roaldite (Fe4N) by vdW-DF-cx → cell length a 3.738 Å [experiment: a = 3.79 Å (powder)]
RuYRa2O6 (Fm-3m) by r2SCAN meta-GGA → E_hull 0.0 meV atom⁻¹, atomization energy per atom 5.72 eV atom⁻¹, mass per unit volume 8.16 g/cm3, E_form (SOC) -2.680 eV atom⁻¹
TaMnIrAl (F-43m) by r2SCAN meta-GGA → formation energy per atom -0.6 eV atom⁻¹
CsC8 (P6/mmm) by r2SCAN meta-GGA → λ_dip (reflectance) 480 nm, reflectivity at the dip 3 %
scheelite-type VErO4, temperature: 600 K by r2SCAN meta-GGA → lattice thermal conductivity 3.5 W/mK, lattice thermal conductivity without isotope scattering 3.5 W/mK, κ_L at 100 nm grain size 2.9 W/mK, phonon thermal diffusivity 1.1 mm²/s, volumetric heat capacity at constant volume 3.29 MJ/(m³ K), heat-capacity-weighted anharmonic phonon linewidth as a percentage of frequency 3.7
Hf7Ca2O16 (R-3), temperature: 300 K by r2SCAN meta-GGA → wavenumber below which vibrational modes carry 50% of the heat current 57 1/cm, wavenumber below which vibrational modes carry 90% of the heat current 137 1/cm
Pr2O2Se (P-3m1) by r2SCAN meta-GGA → rms vibrational amplitude of praseodymium along a single axis at T = 298 K 0.068 Å, rms vibrational amplitude of oxygen along a single axis at T = 298 K 0.080 Å, rms vibrational amplitude of selenium along a single axis at T = 298 K 0.078 Å
RhIn2S4 (Imma) by r2SCAN meta-GGA → K_0 76 GPa
PtSe4 (P21/c) by HSE06 + spin-orbit coupling → undoped σ/τ along the least conducting axis at 300 K 7.5 ×10¹⁸ per Ω m s, undoped σ/τ along the least conducting axis at 600 K 11 ×10¹⁸ per Ω m s, undoped σ/τ along the least conducting axis at 900 K 14 ×10¹⁸ per Ω m s
CrMn2S3 (Ibam) by r2SCAN meta-GGA → magnetic moment per atom 0.0 μB per atom
AgGaNb2S5 (Pm) by r²SCAN+rVV10 → formation energy per atom -1.0 eV atom⁻¹
InS (Pnnm), +0.5% equibiaxial strain in (001) by DFT (PBEsol) → frequency of the lowest Γ-point optical mode (negative values denote imaginary frequencies) 41.03 1/cm, mean high-frequency relative permittivity 10.46, zero-frequency electronic refractive index (directional average) 3.235